Simulation summary

| Formula | Space group | System | Method | Remark | Result | lab value |
|---|---|---|---|---|---|---|
| Mg$_{4}$SnGe$_{3}$N$_{8}$ | P1, #1 | - | DFT (r2SCAN) | - | density 4.620 g cm⁻³; average nearest-neighbor distance ⟨d$_{NN}$⟩ 1.924 angstrom; a 5.242 angstrom; b 5.603 angstrom; cell length c 6.680 angstrom; avg. distance from Ge to its 4 NNs 1.872 angstrom | - |
| ZnGa$_{2}$Te$_{3}$S | P1, #1 | - | DFT (r2SCAN) | signs depend on the cell's orientation | SHG tensor component d$_{14}$ -72.7 pm/V; SHG tensor component d$_{13}$ -15.2 pm/V; SHG tensor component d$_{32}$ -14.9 pm/V; SHG tensor component d$_{16}$ 13.0 pm/V; SHG tensor component d$_{11}$ -11.7 pm/V; SHG tensor component d$_{22}$ -8.04 pm/V | - |
| Zr-Tc-Cu compound Zr$_{3}$Tc$_{2}$Cu | P4/mmm, #123 | - | DFT (r2SCAN) | - | average atomic basin volume of zirconium from Bader analysis 14.2 Å^3; average atomic basin volume of technetium from Bader analysis 22.1 Å^3; average atomic basin volume of copper from Bader analysis 18.9 Å^3 | - |
| Li4Mn3Ti5O16 | P1 | - | r2SCAN+U | the magnetic order is undecided | magnetization M 0.2 Bohr magnetons per atom | - |
| KSCN | Pbcm | - | DFT (r2SCAN) | - | computed smallest direct gap 4.55 eV | - |
| Li4TaN3 | Ibca | at 600 K | DFT (r2SCAN) | - | cubic-to-harmonic force ratio in percent at classical thermal displacements 24; percent 4-phonon contribution to τ⁻¹ of heat-carrying phonons 10; percentage of lattice thermal conductivity from wave-like tunnelling 24 | - |
| Mg-Bi compound MgBi$_{2}$ | Cmcm, #63 | - | r2SCAN+rVV10 | - | unscreened Drude plasma frequency ħω_p 5.97 eV; minimum principal-axis bare plasma energy ħω_p,min 3.76 eV; position of the lowest plasmon resonance 14.59 eV; −ε$_{1}$/ε$_{2}$ at 633 nm 0.39; solar-weighted absorptance of an optically thick sample 34 %; luminous transmittance T$_{lum}$ for a 10 nm thin film 26 % | - |
| LiFe(SO$_{4}$)(OH) | P2$_{1}$/c, #14 | - | r2SCAN+U | - | 46 component of the elastic stiffness tensor in Voigt notation 4.0 GPa | - |
| HfTi$_{3}$N$_{4}$Br$_{4}$ | Pm, #6 | - | rVV10 | - | electron band mass 1.42 mₑ | - |
| Rb$_{6}$Au$_{2}$BrCl$_{3}$ | C2/m, #12 | - | hybrid DFT (HSE06) | - | computed smallest direct gap 3.88 eV; computed E$_{g}$ (with SOC) 3.61 eV; computed minimum direct band gap with spin-orbit coupling 3.82 eV | - |
| CaCrTi(PO$_{4}$)$_{3}$ | R3c, #161 | at 300 K | r2SCAN+U | - | phonon frequency below which 50% of the heat is carried 86 cm-1; phonon frequency below which 90% of the heat is carried 287 cm-1 | - |
| Rb-Ga compound RbGa$_{3}$ | I$\bar{4}$m2, #119 | at 300 K | DFT (r2SCAN) | - | median mean free path of heat-carrying phonons 26 nm; thermal-conductivity-weighted median phonon group velocity 2.1 km/s; median lifetime of heat-carrying phonons 11 ps | - |
| Hf-Co-Cu compound Hf$_{5}$Co$_{4}$Cu | P4/mmm, #123 | - | DFT (r2SCAN) | - | absolute local spin moment on Hf including SOC 0.19 μ_B; absolute local spin moment on Co including SOC 1.46 μ_B; net spin moment μ$_{S}$ from a spin-orbit calculation 3.53 μB per formula unit | - |
| π-phase Cr$_{3}$Ni$_{2}$N | - | - | DFT (r2SCAN) | - | occupation n_3d per Cr atom 4.9; band center ε_3d − E$_{F}$ of occupied Cr states -2.45 eV; occupation n_3d per Ni atom 8.8; band center ε_3d − E$_{F}$ of occupied Ni states -2.11 eV; occupation n_2p per N atom 4.2; band center ε_2p − E$_{F}$ of occupied N states -5.87 eV | - |
| SrMg(110) on Pd(111) | - | - | r2SCAN+rVV10 | - | interfacial work of separation 3.17 J/m2; shortest distance across the interface 2.51 angstrom; work function of SrMg minus that of Pd -2.40 eV | - |
| Co-Rh compound CoRh$_{4}$ | I4/m, #87 | - | hybrid DFT (HSE06) | - | density of states within about 0.4 eV of the Fermi energy 0.701 states/eV per atom; near-E$_{F}$ spin polarization 3.86 %; largest atomic spin magnetic moment 2.538 μ_B | - |
| KZn4(BO3)3 | P2/c | - | r2SCANh | - | cell volume per atom 13 Å^3/atom | volume 12.70 Å³/atom (diffraction) |
| LaNiIrO6 | P312 | - | r2SCAN+U | - | Ir–O nearest-neighbor distance 1.92 angstrom; Ni–O nearest-neighbor distance 1.95 angstrom; La–O nearest-neighbor distance 2.43 angstrom | - |
| Ta(100) on AgGaS$_{2}$(110) | - | - | r2SCAN+rVV10 | - | shortest distance across the interface 2.43 angstrom; interface dipole potential -0.80 eV | - |
| ruthenium silicide (Ru$_{2}$Si) | C2/m, #12 | - | DFT (r2SCAN) | - | N(E$_{F}$) 0.61 per eV per atom | - |
| C20H10N4O2 | P-1 | at 2 GPa | PET-OMat-S+D3(BJ) (machine-learned potential) | - | cell volume per atom 9 Å^3/atom | C20H10N4O2 (P-1) at ambient pressure: volume 10.30 Å³/atom (296 K, diffraction) |
| KMg2InO4 | P2/m | (001) surface | band alignment in G0W0 (on r2SCAN's bands) | about 3.5 eV more on a face of like energy | surface ionisation potential of the most stable crystal face from one-shot GW 2.55 eV; surface electron affinity χ at the G_0W_0 level -2.57 eV | - |
| PtGeSe | Pca2$_{1}$, #29 | holes in the valence band | r2SCAN + SOC | The undoped crystal's own electrons and holes change the coefficient by 10 μV/K or more up to 10¹⁸ per cm³ at 600 K and up to 10¹⁹ at 900 K, and the second set's often at heavier doping and lower temperature too. Those values, of which some even have their sign reversed, hang on the gap, and on giving electrons and holes the same relaxation time. r2SCAN usually makes a gap too narrow. HSE06 gives these bands a gap of 0.86 eV | thermoelectric power at 300 K and a carrier density of 1e+18 cm⁻³ 496 uV/K; thermoelectric power at 300 K and a carrier density of 1e+19 cm⁻³ 310 uV/K; thermoelectric power at 300 K and a carrier density of 1e+20 cm⁻³ 171 uV/K; thermoelectric power at 300 K and a carrier density of 1e+21 cm⁻³ 56 uV/K | - |
| scandium tin boride (Sc$_{3}$SnB) | Pm$\bar{3}$m, #221 | - | DFT (r2SCAN) | may be too low, without LO-TO splitting | highest lattice vibrational frequency 580 cm-1 | - |